First-principles data

We ran PET-OMAD-S (machine-learned potential) on KSnP [P63mc] and found that its standard entropy at 298.15 K is 114.27 J/(mol K).
We ran PBEsol on CaBe2As2 [P-3m1] and found that its standard entropy at 298.15 K is 121.05 J/(mol K).
Experiment gives ZnTe (zincblende, F-43m) at ambient pressure a standard entropy of 77.8 J/(mol K) (298 K). When hexagonal zinc telluride (ZnTe) [P63mc] (under 1.5 GPa) is calculated with PBEsol, the standard entropy at 298.15 K is 81.20 J/(mol K).
We ran PET-OMAD-S (machine-learned potential) on ordered Sn0.25Si0.25Ge0.5 [P-4m2] and found that its standard entropy at 298.15 K is 33.74 J/(mol K).
We ran PET-OMAD-S (machine-learned potential) on ordered In0.5Al0.5P [P3m1] and found that its standard entropy at 298.15 K is 54.58 J/(mol K).
We ran PET-OMAD-S (machine-learned potential) on AlB2-type yttrium diboride (YB2) and found that its standard entropy at 298.15 K is 46.02 J/(mol K).
When NaNbS2 [P63/mmc] is calculated with PBEsol, the standard entropy at 298.15 K is 96.48 J/(mol K).
When potassium lutetium sulfide (KLuS2) [R-3m] is calculated with PET-OMAD-S (machine-learned potential), the standard entropy at 298.15 K is 149.24 J/(mol K).
When Al2NP [P3m1] is calculated with PET-OMAD-S (machine-learned potential), the standard entropy at 298.15 K is 70.68 J/(mol K).
Experiment gives InN (P63mc) a standard entropy of 43.5 J/(mol K) (hexagonal, 298 K). When wurtzite InN [P63mc] is calculated with PET-OMAD-S (machine-learned potential), the standard entropy at 298.15 K is 46.90 J/(mol K).
Measurements on SiO2 (alpha, P3121) find a standard entropy of 41.84 J/(mol K) (298 K). We ran PET-OMAD-S (machine-learned potential) on β-cristobalite silicon dioxide (SiO2) [I-42d] and found that its standard entropy at 298.15 K is 43.38 J/(mol K).
When BaGaSiH [P3m1] is calculated with PBEsol, the standard entropy at 298.15 K is 107.60 J/(mol K).
Measurements on GaSb (F-43m) find a standard entropy of 18.18 cal/(mol K) (298.15 K). We ran PET-OMAD-S (machine-learned potential) on wurtzite gallium antimonide (GaSb) [P63mc] and found that its standard entropy at 298.15 K is 79.10 J/(mol K).
In the lab, MoC (phase not stated) at ambient pressure shows a standard entropy of 36.67 J/(mol K) (298 K). We ran PBEsol on γ-MoC [P-6m2] (at 2.5 GPa) and found that its standard entropy at 298.15 K is 25.96 J/(mol K).
In the lab, Ta2C (P-3m1) shows a standard entropy of 83.7 J/(mol K) (hexagonal, 298 K). We ran PBEsol on anti-CdI2-type tantalum hemicarbide (Ta2C) and found that its standard entropy at 298.15 K is 71.91 J/(mol K).
In experiments on Mg (P63/mmc), the standard entropy is 7.77 cal/(mol K) (298 K, heat capacity integration). We ran LDA on hexagonal close-packed magnesium metal (Mg) and found that its standard entropy at 298.15 K is 31.29 J/(mol K).
We ran PET-OMAD-S (machine-learned potential) on SrGaSiH [P3m1] and found that its standard entropy at 298.15 K is 103.80 J/(mol K).
In experiments on LuPO4 (I41/amd) at ambient pressure, the standard entropy is 99.72 J/(mol K) (298.15 K, adiabatic calorimetry). When xenotime-type lutetium orthophosphate (LuPO4) (under 3 GPa) is calculated with PBEsol, the standard entropy at 298.15 K is 97.92 J/(mol K).
We ran PET-OMAD-S (machine-learned potential) on YGaN2 [P3m1] and found that its standard entropy at 298.15 K is 86.72 J/(mol K).
In experiments on Na3Sb (P63/mmc), the standard entropy is 176.2 J/(mol K) (298 K). We ran PBEsol on hexagonal sodium antimonide (Na3Sb) [P63/mmc] and found that its standard entropy at 298.15 K is 170.40 J/(mol K).
We ran PET-OMAD-S (machine-learned potential) on ordered Cd0.5Zn0.5O [P3m1] and found that its standard entropy at 298.15 K is 53.56 J/(mol K).
We ran PET-OMAD-S (machine-learned potential) on SrGaSnH [P3m1] and found that its standard entropy at 298.15 K is 129.08 J/(mol K).
As measured, BN (hexagonal, P63/mmc) has a standard entropy of 14.8 J/(mol K) (298 K). We ran PBE on w-BN [P63mc] and found that its standard entropy at 298.15 K is 6.952 J/(mol K).
When RbLaS2 [R-3m] is calculated with PBEsol, the standard entropy at 298.15 K is 151.00 J/(mol K).